Computed values

When VWO5 (C2/m) is calculated with r2SCAN+U+rVV10, the E_f is -2.26 eV/atom.
When HgMgS₂ (I4̄2d, #122) is calculated with HSE06, the length of lattice vector a is 5.770 Å, the c lattice constant is 11.64 Å, the volumetric mass density is 4.955 g/cm^3, the mean distance to the closest neighbouring atom is 2.479 Å and the average distance d_avg from Hg to the 4 nearest atoms is 2.563 Å.
We ran PBEsol on GaZn₂La₃ (P4/mmm, #123) ((100) in-plane biaxial strain of +0.75%) and found that its computed E_gap is 0.00 eV.
When orthorhombic NiSi (Pnma, #62) is calculated with r²SCAN, the volume per atom is 11.9 Å³ per atom. Experiment gives it a volume of 12.09 Å³/atom (diffraction).